Q: What does DFT (PBEsol) give for Ir substituting for In in chalcopyrite CuInSe2 in I-42d (1 in 8)?
A: The calculated E_gap (HOMO-LUMO) is 0.000 eV.

Q: What does PBEsol+DMFT give for Co4AlIn2Ge in Pmmm (+3% biaxial strain in the (001) plane)?
A: The largest screened d-shell local moment in the paramagnetic phase is 0.419 μB, the largest unscreened (instantaneous) d-shell local moment is 1.418 μB and the quasiparticle mass renormalization is 1.775.

Task: estimate the optB88-vdW result for Mg3AuN in Pm-3m.
Answer: formation energy per atom -0.75 eV/atom

Measurements on Al(OH)2Cl·2H2O (C2/c) find a volume of 10.30 Å³/atom (296 K, diffraction).
Task: estimate the r2SCAN+rVV10 result for Al(OH)2Cl·2H2O in C2/c.
Answer: volume per atom 10.1 Å3/atom

Q: What does r2SCAN, Reuss's bound at 300 K give for Be4SiO6 in C222?
A: The BR (300 K, r2SCAN) is 174.6 GPa.

Q: What does HSE06 hybrid DFT give for PdGe12Si16P3 in P1?
A: The largest magnitude of the magnetisation integrated over one Pd-centred atomic sphere is 0.13 μB.

Task: estimate the r2SCAN and r2SCAN+rVV10 result for kaolinite Al2Si2O5(OH)4 (remark: signs depend on the cell's orientation).
Answer: bare electronic contribution to r33 -0.57 pm/V, bare electronic contribution to r13 0.00 pm/V, bare electronic contribution to r52 -0.03 pm/V, bare electronic contribution to r62 -0.08 pm/V, bare electronic contribution to r53 -0.02 pm/V and bare electronic contribution to r63 -0.03 pm/V

Experimentally, La4Se3O4 (Amm2) has a volume of 21.19 Å³/atom (diffraction).
Q: What does MACE-MPA-0 (machine-learned potential) give for La4Se3O4 in Amm2?
A: The volume per atom is 21.1 Å3/atom.

Q: What does mBJ give for Pb4GaTaO8 in Cmmm?
A: The CBM effective mass is 0.43 m0.

Q: What does r2SCAN+rVV10 give for PbTe in P63/mmc?
A: The shortest Pb–Te distance is 3.16 angstrom.

Task: estimate the r2SCAN+rVV10 result for body-centered tetragonal In (001) on a trigonal CaSb2O6 (10-12) substrate.
Answer: minimum interfacial distance 2.10 angstrom and interfacial dipole energy -0.37 eV

Task: estimate the r2SCAN+rVV10 result for K3Sc3US8 in R-3m.
Answer: net magnetic moment μ 0.00 Bohr magnetons per atom

Task: estimate the TASK result for Hf2Mo in C2/m.
Answer: electronic DOS in a window of about ±0.2 eV centered on the Fermi energy 1.130 states/eV per atom and mean Fermi velocity ⟨vF⟩ 3.886 10⁵ m/s

Q: What does r2SCAN meta-GGA give for the DyRh3B2 (0001) surface in P6/mmm (DyB2-terminated, with 3 Rh beneath)?
A: The WF is 2.70 eV.

Q: What does PBEsol+DMFT give for Co4AlGa2Ge in Pmmm?
A: The largest screened d-shell local moment in the paramagnetic phase is 0.306 μB, the largest unscreened (instantaneous) d-shell local moment is 1.373 μB and the quasiparticle mass renormalization is 1.590.

Q: What does r2SCAN+rVV10 give for cubic Ti2C (100) on a cubic YPo (100) substrate?
A: The work of separation per unit area is 1.35 J/m2, the minimum interfacial distance is 2.54 angstrom and the contact potential difference is 0.41 eV.

Q: What does r2SCAN shifted to the HSE06 gap+SOC give for AgPbICl2 in P2_1/m?
A: The n∞ is 2.25, the high-frequency dielectric constant ε∞ is 5.06, the index of refraction n for 589 nm light is 2.39, the long-wavelength refractive-index anisotropy is 0.098, the Δn(589 nm) is 0.133 and the direct optical absorption onset E_onset at 1 μm⁻¹ is 2.50 eV.

Task: estimate the r2SCAN+SOC result for CsAuI2Br in I4/mmm.
Answer: SOC-induced valence-band spin splitting 0.00 meV, spin-splitting parameter α of the valence band 0.00 eV Å, spin splitting ΔCB 0.00 meV and k-linear conduction-band spin-splitting coefficient 0.00 eV Å

Task: estimate the r2SCAN+rVV10 with HSE06 band edges result for F-43m BN(100) on Pa-3 RuSe2(100).
Answer: valence band offset (BN relative to RuSe2) -0.340 eV and conduction band offset (BN relative to RuSe2) 4.23 eV

Task: estimate the r2SCAN+U shifted to the HSE06 gap result for ZnFe4F12 in C2/m.
Answer: calculated absorption onset energy minus bandgap 0.02 eV, absorption coefficient at 589 nm from direct transitions 0.00 per μm and ideal solar conversion efficiency of a 0.5 micron thick PV cell without phonon-assisted absorption 4.5 %

Q: What does r2SCAN meta-GGA give for BaAl2Sb2O7 in R32 (at 300 K)?
A: The cubic force at classical thermal amplitudes (% of harmonic) is 16, the percent of heat-carrying phonon scattering due to four-phonon processes is 15 and the percentage contribution of tunneling to thermal conductivity is 6.

Task: estimate the r2SCAN meta-GGA result for Hf2Ru5B2Sb in P4/mbm.
Answer: mean interband ε″ (800–2500 nm) 13

Q: What does evGW@r2SCAN give for PZO in R-3c?
A: The calculated Eg (direct) is 3.609 eV.

Task: estimate the r2SCAN meta-GGA result for Mg14VZn in P-6m2.
Answer: elastic shear modulus 28.1 GPa, modulus of elasticity 69.3 GPa, Poisson's ratio 0.24, density ρ 2.22 g cm⁻³, bulk modulus (K) 43.8 GPa and universal elastic anisotropy (AU) 0.10

Q: What does r2SCAN+U give for RbMnPuO6 in P312?
A: The magnetic moment on the manganese atom is 2.58 μB, the magnetic moment on the plutonium atom is 1.39 μB and the magnetic moment on the oxygen atom is -0.10 μB.

Q: What does r2SCAN meta-GGA give for MoPd5 in Cmmm?
A: The second-order elastic constant C44 is 97.2 GPa, the second-order elastic constant C55 is 115 GPa and the second-order elastic constant C66 is 102 GPa.

Q: What does r2SCAN meta-GGA give for YRh2Ga2 in I4/mmm?
A: The partial DOS of Y 4d states at EF per eV and Y atom is 0.60, the partial DOS of Rh 4d states at EF per eV and Rh atom is 0.30, the partial DOS of Ga 4s states at EF per eV and Ga atom is 0.037 and the partial DOS of Ga 4p states at EF per eV and Ga atom is 0.36.

Task: estimate the r2SCAN meta-GGA result for TlTaS3 in Pnma.
Answer: u_rms(S) along a at 298 K 0.117 angstrom, rms displacement u_rms of S along [010] at T = 298 K 0.097 angstrom and square root of the c-axis mean-square displacement (MSD) of S at 298 K 0.123 angstrom

Task: estimate the r2SCAN+rVV10 result for Rb2SrSn2Te4 in C2/m.
Answer: ΔE(VB1–VB2) 0.55 eV

Task: estimate the MS-PBEl result for La2Sc2Si2N in I4/mmm.
Answer: volume per atom 22.1 Å3/atom

Q: What does MS-B86bl give for LiAg3TiSe4 in P-43m?
A: The formation energy per atom is -0.61 eV/atom.

Task: estimate the DFT (PBEsol) result for Co7Ag in P-6m2 (+2.4% uniaxial strain along [11-20]).
Answer: calculated VBM–CBM gap 0.00 eV